First-principles data

At the SevenNet-0 (machine-learned potential) level, trigonal NbVCN (P3m1) shows a mean atomic volume of 10 Å³/atom.

According to r²SCAN, monoclinic ordered Cs0.75Li0.25Sn (P21) has a mean atomic volume of 47 Å³/atom.

At the r²SCAN+rVV10 level, orthorhombic Rb2PdAs2 (Cmcm) shows a mean atomic volume of 30 Å³/atom.

According to LDA, trigonal lanthanum oxide (P-3m1) has a mean atomic volume of 16 Å³/atom. Experimentally, La2O3 (Ia-3) has a volume of 18.62 Å³/atom (diffraction).